Simulation summary

| compound | space group | system | theory | result | observed |
|---|---|---|---|---|---|
| antiperovskite ZnNi₃C | - | aluminum on the zinc site (Al(Zn)), 1 out of 8 | HSE06 hybrid DFT | substitution energy -1.12 eV | - |
| LiAl2VN4 | P2/m | - | r2SCAN meta-GGA | density 4.19 g/cm³; cohesive energy 5.14 eV/atom; states at Fermi level 0.111 per eV per atom | - |
| monoclinic ThMn₂O₆ | No. 12 | - | r2SCAN+U | mean electron effective mass 1.00 electron masses | - |
| monoclinic CaNaPS₄ | No. 11 | - | r2SCAN meta-GGA | field gradient Vzz (Na) 0.50 ×10²¹ V/m²; field gradient's asymmetry (Na) 0.15; quadrupole coupling size (Na) 1.25 MHz; highest NQR line (Na) 0.629 MHz; field gradient Vzz (Ca) 1.74 ×10²¹ V/m²; field gradient's asymmetry (Ca) 0.76 | - |
| tetragonal Ir₂MgB₂ | No. 139 | - | r2SCAN meta-GGA | absorption of a small sphere in water (400 to 700 nm) 8.6 μm²/μm³; absorption of a small sphere in water (700 to 1350 nm) 2.8 μm²/μm³ | - |
| UPS | P4/nmm | - | r2SCAN meta-GGA | electrons per atom (filled shells, U 6d) 2.4; electrons per atom (filled shells, U 5f) 3.0; band centre from the Fermi level (filled shells, U 5f) -0.67 eV; electrons per atom (filled shells, P 3p) 3.3; band centre from the Fermi level (filled shells, P 3p) -3.33 eV; electrons per atom (filled shells, S 3p) 4.4 | - |
| monoclinic FeMgGe₂O₆ | No. 15 | - | r2SCAN+U | gap slope with pressure -4.6 meV/GPa; computed gap slope with log volume 0.58 eV; computed least direct gap slope with log volume 0.58 eV; log moment slope with log volume 0.02; hydrostatic bulk modulus 128 GPa | - |
| triclinic C₂₀H₁₆Br₂CuN₈O₈ | No. 2 | - | r2SCAN+rVV10 shifted to the HSE06 gap | refractive index at long wavelengths 1.80; electronic permittivity 3.23; refractive index at 589 nm 1.84; birefringence at long wavelengths 0.494; birefringence at 589 nm 0.555; Abbe number 22 | - |
| orthorhombic TaTi₃ | No. 44 | - | r2SCAN meta-GGA | shear modulus 39.3 GPa; Young's modulus 107 GPa; Poisson ratio 0.36; density 7.67 g/cm³; hydrostatic bulk modulus 126 GPa; universal anisotropy index 0.75 | - |
| monoclinic ZrS₃ (zirconium trisulfide) | No. 11 | -3% uniaxial deformation along [010] | r2SCAN+D3(BJ) | computed band gap 1.09 eV | unstrained ZrS3 (monoclinic, P21/m): optical gap = 2.17 eV (single crystal, optical transmission) |
| inverse perovskite InSc₃N | - | - | HSE06 hybrid DFT | lowest optical phonon at the zone centre (negative if imaginary) 155.8 cm⁻¹ | - |
| trigonal NiIrPt | No. 156 | - | r2SCAN meta-GGA | formation energy 0.06 eV per atom | - |
| tetragonal NiCeSi | No. 109 | - | r2SCAN meta-GGA | field gradient Vzz (Ni) 7.66 ×10²¹ V/m²; field gradient's asymmetry (Ni) 0.06; quadrupole coupling size (Ni) 30.0 MHz; highest NQR line (Ni) 15.0 MHz; field gradient Vzz (Si) 1.60 ×10²¹ V/m²; field gradient's asymmetry (Si) 0.37 | - |
| monoclinic Zn₂AuAg | No. 8 | - | r2SCAN meta-GGA | interband ε2 (3 eV) 10; interband ε2 (5 eV) 3.7 | - |
| tetragonal Al₂PdIr₂FeTi₂ | No. 115 | - | HSE06 hybrid DFT | lowest optical phonon at the zone centre (negative if imaginary) 112.8 cm⁻¹ | - |
| monoclinic CrZnO₃ | No. 15 | - | r2SCAN+U | bulk over shear modulus 3.06; longitudinal sound speed 6.99 km/s; transverse sound speed 3.34 km/s; mean sound speed 3.75 km/s; Debye temperature 510 K; minimum lattice thermal conductivity 1.6 W/(m K) | - |
| cubic SrTiF₆ (strontium hexafluorotitanate) | No. 225 | (001)-oriented surface, 12.8 Å thick | DFT (PBEsol) | surface energy 0.26 J/m² | - |
| hexagonal Al₃Pa | No. 194 | - | r2SCAN meta-GGA | density 6.67 g/cm³; energy above competing phases -12 meV/atom; cohesive energy 4.57 eV/atom; states at Fermi level 0.94 per eV per atom | - |
| monoclinic SnHgCu₂Te₂Se₂ | No. 5 | nitrogen on the tellurium site (N(Te)) | HSE06 hybrid DFT | transition level above valence band (0/-1) 0.04 eV; transition level below conduction band (0/-1) 0.33 eV | - |
| orthorhombic ZrHf₂ScN₅ (130) surface | No. 63 | - | r2SCAN meta-GGA | surface energy 1.73 J/m² | - |
| Rb3InH6 | Cmc21 | - | r2SCAN meta-GGA | electron density of states mass 0.73 m_e; effective density of conduction states at 300 K 1.6e+19 per cm³; distance to the next conduction band 0.44 eV; hole mass 3.6 m_e; hole density of states mass 5.3 m_e; effective density of valence states at 300 K 3e+20 per cm³ | - |
| MgCdZn2O4 | Pc | temperature: 900, bands: hse06, carriers: electrons, doping: 19 | AMSET without the carriers' screening of phonons (r2SCAN's bands fitted to HSE06's, with spin-orbit coupling) | mobility of electrons at 900 K by AMSET 21 cm²/(V s); mobility of electrons at 900 K by AMSET along the second-best axis 21 cm²/(V s); share of polar phonons in the pure crystal's scattering of electrons at 900 K 92 %; rate at which polar phonons scatter electrons in the pure crystal at 900 K 255.0 per ps; mobility with 10¹⁹ electrons per cm³ at 900 K by AMSET 18 cm²/(V s); conductivity with 10¹⁹ electrons per cm³ at 900 K by AMSET 29 S/cm | - |
| rhombohedral KIn₃Cr₂O₁₄H₆ | No. 166 | - | r2SCAN meta-GGA | volume 12.0 Å³ per atom | - |
| hexagonal Ga₄Ca₃Ge₂ | No. 189 | - | r2SCAN meta-GGA | mean Bader basin volume (Ca) 14.0 Å³; mean Bader basin volume (Ga) 22.4 Å³; mean Bader basin volume (Ge) 29.8 Å³ | - |
| gadolinium gallium garnet (Gd₃Ga₅O₁₂) | - | - | AM05 | bulk modulus 162 GPa | bulk modulus = 169 GPa (X-ray diffraction in a diamond-anvil cell to 10.2 GPa) |
| junction between InAsSb (Sb content 12.5%) and Al₀.₈₇₅Ga₀.₁₂₅As₀.₀₆₂₅Sb₀.₉₃₇₅ grown on InAs(001) | - | - | HSE06+SOC | electron barrier from the first layer into the second 1.339 eV; hole barrier from the first layer into the second -0.069 eV; computed first layer's gap 0.136 eV; computed second layer's gap 1.406 eV | - |
| tetragonal MgScY₄ | No. 123 | - | r2SCAN meta-GGA | unscreened plasma energy of free electrons 2.53 eV; least unscreened plasma energy over polarisations 1.54 eV; lowest plasmon 11.98 eV; plasmonic quality −ε1/ε2 at 633 nm 0.02; sunlight absorbed by an opaque piece 46 %; daylight through a 10 nm film 30 % | - |
| monoclinic Ti₂TlTe₄ | No. 12 | - | r2SCAN+rVV10 | net magnetic moment 0.00 μB per atom | - |
| tetragonal Al₉Ni₂Ca | No. 141 | - | r2SCAN meta-GGA | plasma frequency 3.19 eV; rms Fermi velocity 4.36 ×10⁵ m/s; resistivity times mean free path 23.3 ×10⁻¹⁶ Ω m²; lowest plasma frequency 2.98 eV; highest plasma frequency 3.56 eV; resistivity times mean free path along best axis 18.8 ×10⁻¹⁶ Ω m² | - |
| hexagonal Al₅Ca | No. 191 | - | r2SCAN meta-GGA | density 2.46 g/cm³; energy above competing phases 41 meV/atom; cohesive energy 3.48 eV/atom; states at Fermi level 0.36 per eV per atom | - |
| Rh2O3(III)-type indium oxide | - | - | r2SCAN shifted to the HSE06 gap | refractive index at long wavelengths 2.04; electronic permittivity 4.16; refractive index at 589 nm 2.11; birefringence at long wavelengths 0.019; birefringence at 589 nm 0.020; onset of direct absorption at 1 per μm 3.03 eV | In2O3 (Ia-3): electronic permittivity = 4.5; In2O3 (cubic, Tl2O3 type, Ia-3): refractive index = 2.08 (at 589.3 nm) |
| monoclinic BaBePO₄F | No. 9 | - | r2SCAN meta-GGA | strongest infrared line 1015 cm-1; strongest infrared line's intensity 602 km/mol; total infrared intensity 4937 km/mol; highest polar longitudinal frequency 1155 cm-1 | - |